Computed values

We ran HSE06 on Al2Ga3P3Se3 (Pm) and found that its calculated band gap is 1.8 eV.
When TmN (Fm-3m) is calculated with HSE06 (remark: 4f levels left out), the calculated band gap is 1.0 eV.
We ran r²SCAN on Mo2NbS3Se3 (P3m1) and found that its calculated band gap is 0.0 eV.
When CaSb (P63/mmc) is calculated with HSE06, the calculated band gap is 0.0 eV.
We ran r2SCAN+rVV10 on Al4SbAs3 (I-42m) and found that its calculated band gap is 1.5 eV.
When MgNaRbO2 (C2/c) (+3% (001) biaxial strain, out-of-plane dimension fixed) is calculated with HSE06, the calculated band gap is 3.9 eV.
When NiLuRbS3 (P21/m) is calculated with HSE06, the calculated band gap is 1.6 eV.
We ran HSE06 on Sc2CdS4 (Fd-3m) (at the r²SCAN equilibrium geometry) and found that its calculated band gap is 2.0 eV. In experiments on it, the band gap is 2.3 eV (spinel).
When half-Heusler SnPtZr is calculated with HSE06, the calculated band gap is 1.3 eV.
When Ni2YSi2 (Pbcm) is calculated with HSE06, the calculated band gap is 0.0 eV.
We ran HSE06 on TiRh2Na2O6 (C2/m) and found that its calculated band gap is 3.2 eV.
We ran r²SCAN on AlNiCo2C (P4/mmm) and found that its calculated band gap is 0.0 eV.
When PtInTaO6 (P42nm) is calculated with DD-r2SCANH with spin-orbit coupling, the calculated band gap is 3.2 eV.
When Zn4Au2AgCa (R-3m) is calculated with r²SCAN, the calculated band gap is 0.0 eV.
When cubic PbHfO3 (Pm-3m) is calculated with G0W0 with spin-orbit coupling, the calculated band gap is 3.3 eV. In the lab, PbHfO3 (perovskite, Pbam) shows a band gap of 3.4 eV (optical measurement).
When Ag2KAsO4 (I-42m) is calculated with r²SCAN, the calculated band gap is 0.7 eV.
When LaGeSbO6 (P312) is calculated with HSE06, the calculated band gap is 5.5 eV.
When InZnLiF6 (P321) is calculated with HSE06, the calculated band gap is 6.6 eV.
When Ga2InSb3 (Cc) is calculated with HSE06, the calculated band gap is 0.7 eV.
We ran evGW0@PBEsol on CuBC4N4 (P-43m) and found that its calculated band gap is 5.8 eV.
When V2Si2O7 (P-1) is calculated with HSE06, the calculated band gap is 3.2 eV.
When PbTlSeI (R3m) is calculated with HSE06, the calculated band gap is 1.3 eV.
When YBi15O24 (Pm) is calculated with G0W0 with spin-orbit coupling, the calculated band gap is 2.7 eV.
We ran HSE06 on a (110)-oriented surface of In5S7 (C2/m) (d_slab = 7.2 Å) and found that its calculated band gap is 0.3 eV.